When RbCmSe₂ in R3̄m is calculated with r2SCAN+rVV10, the mean Bader effective charge Q_B of Rb is 0.79 e, the Bader partial charge averaged over Cm sites is 1.79 e and the mean Bader effective charge Q_B of Se is -1.29 e. We ran r2SCAN+rVV10 on MnFeTe2 in P-4m2 and found that its closest Fe–Te contact distance is 2.68 Å and its closest Mn–Te contact distance is 2.68 Å. When TaVB₄ in Immm is calculated with r²SCAN, the imaginary dielectric function ε_2 (interband only) at 3 eV is 9.1 and the imaginary dielectric function ε_2 (interband only) at 5 eV is 9.6. When YPt₅Si₂ in Immm is calculated with r²SCAN, the imaginary dielectric function ε_2 (interband only) at 0.5 eV is 39, the imaginary dielectric function ε_2 (interband only) at 0.75 eV is 34, the imaginary dielectric function ε_2 (interband only) at 1 eV is 35, the imaginary dielectric function ε_2 (interband only) at 1.25 eV is 33, the imaginary dielectric function ε_2 (interband only) at 1.5 eV is 27 and the imaginary dielectric function ε_2 (interband only) at 2 eV is 21. We ran r²SCAN on Ho₅Co₂Bi in I4/mcm and found that its Fermi-level DOS projected onto Ho 5d orbitals (per eV per Ho atom) is 0.58, its Fermi-level DOS projected onto Co 3d orbitals (per eV per Co atom) is 0.47, its Fermi-level DOS projected onto Bi 6s orbitals (per eV per Bi atom) is 0.010 and its Fermi-level DOS projected onto Bi 6p orbitals (per eV per Bi atom) is 0.15. When GeSiO₄ in Cmmm is calculated with HSE06, the calculated bandgap is 5.26 eV. When Hf₂Mo₂C₃ in C2/m is calculated with r²SCAN, the 450 nm reflectance is 47 %, the 550 nm reflectance is 50 %, the 633 nm reflectance is 48 % and the 650 nm reflectance is 48 %. We ran r²SCAN on ThMgSi₂ in I4₁/amd and found that its imaginary dielectric function ε_2 (interband only) at 3 eV is 15 and its imaginary dielectric function ε_2 (interband only) at 5 eV is 8.5. We ran r²SCAN on Zn₃HgS₃Se in Amm2 and found that its orientationally averaged effective hole mass (harmonic average) is 0.319 m0 and its frequency of the highest optical mode at Γ in the computed cell is 321.5 cm⁻¹. We ran r²SCAN on Ag₂Ga₃Al₄ in C2/m and found that its mean Ag Bader volume is 19.5 Å³, its mean Ga Bader volume is 18.2 Å³ and its mean Al Bader volume is 14.0 Å³. When Ca₂MgPt₂Sn₃ in Cm is calculated with r²SCAN, the shear modulus G is 37.5 GPa, the Young's modulus is 96.3 GPa, the Poisson's ratio (μ) is 0.28, the crystallographic density D_x is 7.85 g/cm^3, the bulk modulus under hydrostatic loading is 72.6 GPa and the universal anisotropy index A^U is 0.76. When an In substitutional on Sn in Ga₄SnO₇ in Pmn2₁ is calculated with r2SCAN with HSE06 band edges, the charge-state transition level (+/0) referenced to the VBM is 1.23 eV, the charge-state transition level (+/0) under the CBM is 2.67 eV, the charge-state transition level (0/-) referenced to the VBM is 2.16 eV and the charge-state transition level (0/-) under the CBM is 1.74 eV. When Ti₉NbZn₂ in P4/mmm is calculated with r²SCAN, the distance between nearest titanium atoms is 2.82 Å, the closest Ti–Zn contact distance is 2.84 Å and the closest Ti–Nb contact distance is 2.86 Å. We ran r2SCAN+rVV10 on ThHTeI in R3m and found that its average vibrational frequency of the thorium atoms is 106 cm⁻¹, its average vibrational frequency of the hydrogen atoms is 881 cm⁻¹, its average vibrational frequency of the tellurium atoms is 109 cm⁻¹ and its average vibrational frequency of the iodine atoms is 90 cm⁻¹. We ran EAM (force field) on MoNi₃ in I4/mmm (lattice parameters set to MoPt₃ values) and found that its lowest optical phonon frequency at Γ (imaginary shown as negative) is 93.31 cm⁻¹. When CoTeMoO₆ in P2₁2₁2 is calculated with TASK (remark: not the ground state), the maximum local spin moment is 2.754 μ_B. In the lab, CoTeMoO6 (P21212) shows an ordered moment of 3.444 μB (single crystal, for Co, 5 K, single-crystal neutron diffraction). We ran r²SCAN on YPtAsO in P4/nmm and found that its imaginary dielectric function ε_2 (interband only) at 0.5 eV is 16, its imaginary dielectric function ε_2 (interband only) at 0.75 eV is 18, its imaginary dielectric function ε_2 (interband only) at 1 eV is 13, its imaginary dielectric function ε_2 (interband only) at 1.25 eV is 3.5, its imaginary dielectric function ε_2 (interband only) at 1.5 eV is 0.88 and its imaginary dielectric function ε_2 (interband only) at 2 eV is 1.1. When SrLa₂S₂F₄ in I4/mmm is calculated with r²SCAN, the root-mean-square displacement of Sr along one axis at 0 K is 0.039 Å, the root-mean-square displacement of La along one axis at 0 K is 0.034 Å, the root-mean-square displacement of S along one axis at 0 K is 0.051 Å and the root-mean-square displacement of F along one axis at 0 K is 0.064 Å. When Ca₂AuIn₇ in P4̄m2 is calculated with r²SCAN, the unscreened Drude plasma energy is 4.49 eV, the lowest principal unscreened plasma frequency is 2.31 eV, the lowest plasmon excitation energy is 11.17 eV, the LSPR quality factor −ε′/ε″ (λ = 633 nm) is 0.16, the solar absorptance of an opaque sample is 35 % and the T_vis of a 10 nm film is 15 %. When Mg5Ga4Al in P4/mmm is calculated with r²SCAN, the Fermi-level DOS projected onto Ga 4s orbitals (per eV per Ga atom) is 0.082, the Fermi-level DOS projected onto Ga 4p orbitals (per eV per Ga atom) is 0.43 and the Fermi-level DOS projected onto Al 3p orbitals (per eV per Al atom) is 0.41. When a Sn substitutional on In next to a Zn substitutional on Ga in CuAu-type InGaAs₂ (ordered alloy phase) is calculated with HSE06, the M_tot (q = 0) is 0 μ_B. We ran r²SCAN on La2NiPdO6 in C2/m and found that its mean combined spin moment of each Ni atom and the polarization it induces is 1.91 μ_B. When Sc6Mn5Al7 in P63/mcm is calculated with r²SCAN, the N(E_F) is 0.71 per eV per atom. We ran r2SCAN with spin–orbit coupling on electrons in KAg₂PS₄ in I4̄2m and found that its maximum PF/τ at 300 K is 2.1 ×10¹⁰ W/(m K² s), its maximum PF/τ at 600 K is 9.2 ×10¹⁰ W/(m K² s) and its maximum PF/τ at 900 K is 21 ×10¹⁰ W/(m K² s). When GeB₂O₅ in P1 is calculated with r2SCAN+rVV10, the shear modulus G is 19.1 GPa, the Young's modulus is 46.8 GPa, the Poisson's ratio (μ) is 0.22, the crystallographic density D_x is 2.87 g/cm^3, the bulk modulus under hydrostatic loading is 15.9 GPa and the universal anisotropy index A^U is 12. When a S-on-F antisite in BaAuSF in Cmme is calculated with r2SCAN with HSE06 band edges (remark: further charges may be stable), the charge-state transition level (0/-) under the CBM is 2.23 eV. We ran r2SCAN+rVV10 with HSE06 band edges on a vacancy on the H sublattice in C₁₉H₂₀O in Cmc2₁ (crystallographic site 8b, atomic coordinates (0.09, 0.03, 0.13)) and found that its ZPL energy for electron capture by the +1 charge state is 3.31 eV, its lattice relaxation energy for electron capture by the +1 charge state is 0.46 eV, its average vibrational quantum for electron capture by a centre of charge +1 is 117 meV, its classical electron capture barrier for charge state +1 is 4.47 eV, its emission peak energy for radiative electron capture in charge state +1 is 2.86 eV and its emission linewidth at 300 K for electron capture by the +1 charge state is 0.55 eV. We ran r2SCAN with HSE06 band edges on a vacancy on the O sublattice in HgCdO₂ in R3̄m (host decomposition products as atomic reservoirs) (remark: further charges may be stable) and found that its defect formation energy at mid-gap is 0.69 eV. We ran r2SCAN+rVV10 on Y2CS in P63/mmc (remark: doubtful: it includes the strain energy of another functional's geometry) and found that its formation energy is -1.61 eV/atom. When ZnAl₃SnN₅ in I4̄ is calculated with HSE06, the calculated E_g^dir is 2.37 eV. We ran PET-MAD-S 1.6 (machine-learned potential) on Zr₂Ag₃ in P4/nmm ((100) in-plane biaxial strain of +2%, no out-of-plane cell relaxation) and found that its E_strain is 10.39 meV per atom and its average in-plane stress (σ_xx + σ_yy)/2 (tensile > 0) is 4.012 GPa. We ran r2SCAN+rVV10 on Tl₅NpS₅ in P1̄ and found that its Np spin moment magnitude (with SOC) is 2.23 μ_B.